DFT results

Cl₂I₄TiTl₂ in C2/m / r2SCAN+rVV10 / hole effective mass along the b axis: 0.52 m_e / mh* at 23° from [101]: 0.89 m_e / mh* at 14° from [101̄]: 23 m_e
berndtite (tin(IV) sulfide) in P3̄m1 / rVV10 / lowest Γ-point phonon frequency excluding acoustic modes (imaginary reported as negative): 183.0 cm⁻¹ / κ_lat ⊥ c at 300 K: 10.56 W/m·K; vs experimental value: SnS2 (P-3m1): thermal conductivity = 3.45 W/(m K) (nanostructure, 16 nm, in the basal plane, 295 K, microfabricated thermoelectric measurement platform)
B₂C₅Dy₅ in P4/ncc / DFT-r2SCAN / plasma frequency ωp: 2.02 eV / root-mean-square Fermi velocity: 2.82 ×10⁵ m/s / ρλ: 36.9 ×10⁻¹⁶ Ω m² / lowest Drude plasma frequency: 1.31 eV / maximum Drude plasma frequency: 2.29 eV / ρλ product along the best axis: 29.4 ×10⁻¹⁶ Ω m²
B19 IrMo, (100) slab, IrMo termination above IrMo / DFT-r2SCAN / E_surf: 2.7 J/m^2
HgN₂Th₂ in I4/mmm / DFT-r2SCAN / G: 33 GPa / elastic modulus (E): 88 GPa
C₁₆H₄Br₄N₄ in P1̄ / DFT (LDA) / theoretical direct gap Eg,dir: 1.564 eV
Hf₂N₂O in P1 / r2SCAN + spin-orbit coupling / energy separation of the spin-split valence bands: 12 meV / CB spin splitting: 0.00 meV / k-linear conduction-band spin-splitting coefficient: 0.08 eV Å
Nb₈Re in I4/mmm / GFN1-xTB (tight binding) / VRH shear modulus G: 44.40 GPa / Young's modulus (Voigt–Reuss–Hill average): 116.1 GPa / elastic tensor component C11: 145.1 GPa / elastic tensor component C12: 73.70 GPa / elastic tensor component C13: 77.78 GPa / elastic tensor component C33: 154.8 GPa
AlNiY in P6̄2m, double counting: fixed, bands: pbesol, kelvin: 600 / PBEsol+DMFT at 600 K with a fixed double counting, paramagnetic / charge gap of the paramagnetic DMFT solution: 0.0 eV / DFT+DMFT mass enhancement factor: 1.10 / γ per formula unit (DMFT): 6.5 mJ/(mol K²) / maximum persistent local magnetic moment along one axis in the paramagnetic state (DMFT): 0.00 μ_B / maximum root-mean-square z component of the instantaneous local moment in DMFT: 1.00 μ_B
strontium copper tungstate in I4/m, absolute temperature 300 K / DFT-r2SCAN / lattice thermal conductivity κL of an individual 100 nm crystallite along the a axis: 2.3 W/m·K / κL ∥ b (within one 100 nm grain): 2.3 W/m·K / intragrain lattice thermal conductivity along c for a grain size of 100 nm: 2.0 W/m·K
CuIn₅Se₈ in P4̄2m / r2SCAN+rVV10 and r2SCAN / elastic stiffness constant C11: 50.6 GPa / elastic stiffness constant C12: 32.2 GPa / elastic stiffness constant C13: 28.7 GPa / elastic stiffness constant C33: 51.0 GPa / elastic stiffness constant C44: 25.1 GPa / elastic stiffness constant C66: 30.1 GPa
cubic Li₂Te(110)/chalcopyrite CuInTe₂(110) / r2SCAN+rVV10 with HSE06 band edges / Ev(Li₂Te) - Ev(CuInTe₂): -0.89 eV / Ec(Li₂Te) - Ec(CuInTe₂): 1.20 eV
Na₂SbSe₄Y in P2/m / MS2 (remark: doubtful) / electron effective mass: 0.25 m_e
Au₄Pd₅V in P4/mmm / DFT-r2SCAN / formation energy: -0.2 eV/atom
CoNiGa2 in P4/mmm / r2SCAN + spin-orbit coupling / orbital contribution to the Co magnetic moment with spins oriented along the c axis: 0.041 μ_B / orbital contribution to the Ni magnetic moment with spins oriented along the c axis: 0.012 μ_B / local orbital moment on Co for spin quantisation along the a axis: 0.039 μ_B / local orbital moment on Ni for spin quantisation along the a axis: 0.005 μ_B
matlockite-type neodymium oxide chloride, absolute temperature 600 K / DFT-r2SCAN / median speed of heat-carrying phonons along the lowest-κ direction: 1.7 km/s / median phonon lifetime (heat-carrying modes, minimum-κ direction): 4.3 ps
GaPoBr in P21/c / r2SCAN+rVV10 with HSE06 band edges / depth of the n-type pinning level below EC: -0.02 eV
In₂N₄SnZn in I4̄, [100]–[001] shear strain: +6.75% / PET-OMat-S+D3(BJ) (machine-learned potential) / lowest Γ-point phonon frequency excluding acoustic modes (imaginary reported as negative): 120.7 cm⁻¹
Ni₄Pt in I4/m / PBEsol+DMFT / maximum long-time d-shell magnetic moment in the paramagnetic phase: 0.314 μ_B / instantaneous d-shell moment (maximum over sites): 1.049 μ_B / m*/m_band: 2.011
Al₂N₄SnZn in Pm / PET-OMAD-S (machine-learned potential) (remark: without LO-TO splitting) / highest Γ-point phonon frequency: 721 cm⁻¹
Fe₄Ge₂Ni in R3̄m / r2SCAN + spin-orbit coupling / orbital contribution to the Ni magnetic moment with spins oriented along the c axis: 0.010 μ_B / local orbital moment on Ni for spin quantisation along the a axis: 0.010 μ_B
Ba₅OSSb₂ in P4/mmm / DFT (LDA) (remark: doubtful: it includes the strain energy of another functional's geometry) / formation energy: -1.7 eV/atom
Sc2O3 in Pna21, (120) surface / DFT-r2SCAN / surface IP: 6.2 eV
Ta₅W₃ in P4/mmm / DFT-r2SCAN / CIE 1976 lightness: 77 / a* coordinate in CIELAB color space: -1 / b* coordinate in CIELAB colour space: 2 / chroma (C*ab): 2